Crystal, Space group, Case, Method, Remark, Result, experiment
Fe6Ge5, C2/m, -, DFT-r2SCAN, -, calculated band gap 0.00 eV, -
Li8PbO6, R-3, -, "a calculation of effective masses (r2SCAN on HSE06's structure, without spin-orbit coupling)", -, average hole effective mass 2.62 mₑ; electron density-of-states effective mass 0.73 mₑ; lightest principal electron mass 0.67 mₑ; heaviest principal electron mass 0.81 mₑ; interband spacing to the next-higher band at the electron band edge 4.70 eV; density of states effective mass of holes mdh 10.28 mₑ, -
NbO2I, P4mm, -, DFT-HSE06, -, calculated band gap 1.87 eV, -
RbBr2F, Cmcm, -, r2SCAN+rVV10, -, crystal density 3.85 g cm⁻³; decomposition energy (negative if stable) 3 meV/atom; atomisation energy per atom 2.65 eV/atom, -
LiCrVF6, P321, -, r2SCAN+U, -, crystal density 3.74 g cm⁻³, -
KLiTe, P4/nmm, -, PET-OMat-S (machine-learned potential), -, average lattice thermal conductivity at 300 K 1.868 W/(m·K); κL perpendicular to c at 300 K 2.223 W/(m·K); lattice contribution to the c-axis thermal conductivity at 300 K 1.159 W/(m·K); directionally averaged lattice thermal conductivity at 300 K without isotope scattering 1.922 W/(m·K), -
rock-salt lithium chloride, -, at 5 GPa, DFT-HSE06, -, calculated band gap 8.24 eV, LiCl (Fm-3m) at ambient pressure: band gap = 9.4 eV
SrBiMn2O6, I4mm, -, DFT-r2SCAN, -, volume per atom 11.6 Å3/atom, -
LuScB8, Pmc21, -, DFT-r2SCAN, -, crystal density 5.32 g cm⁻³; decomposition energy (negative if stable) 16 meV/atom; atomisation energy per atom 6.35 eV/atom; N(EF) 0.10 per eV per atom, -
rock-salt lanthanum monotelluride, -, "-4.5% biaxial strain in the (111) plane, other dimensions held", DFT-PBE, without LO-TO splitting, maximum zone-center phonon frequency (no LO-TO splitting) 175 cm-1, -
tetragonal trinickel phosphide, -, -, DFT-r2SCAN, -, majority-minus-minority spin polarisation of the current 0.0 %; minimum plasma frequency over all directions 2.04 eV; largest plasma energy ħω_p along any direction 3.49 eV; ρλ 17.4 10⁻¹⁶ Ω m²; (ρλ)_min (best transport axis) 10.2 10⁻¹⁶ Ω m²; ρ × λ (worst-case axis) 26.9 10⁻¹⁶ Ω m², -
MgCu2, P6/mmm, on the lattice of LaCu2, PET-OMat-S (machine-learned potential), -, C44 8.54 GPa; Hill-averaged Poisson ratio 0.312; longitudinal wave velocity of the polycrystalline aggregate 2.703 km/s; transverse elastic wave velocity in the polycrystal 1.412 km/s; θD from elastic constants 171.3 K, "unstrained MgCu2 (C15, Fd-3m): Debye temperature = 336 K (from elastic constants)"
iron tellurate, P21, -, r2SCAN+U+rVV10, -, crystal density 5.80 g cm⁻³; decomposition energy (negative if stable) 51 meV/atom, -
MoTiGe2Si2, F222, -, PET-MAD-S 1.6 (machine-learned potential), -, lowest zone-centre optic mode frequency (negative when imaginary) 127.1 cm-1, -
CaCrF6, R-3, -, r2SCAN+U, -, calculated band gap 1.11 eV, -
AcTh2BiSb2, P-3m1, -, DFT-r2SCAN, -, crystal density 9.03 g cm⁻³; decomposition energy (negative if stable) 44 meV/atom; atomisation energy per atom 4.92 eV/atom; N(EF) 0.60 per eV per atom, -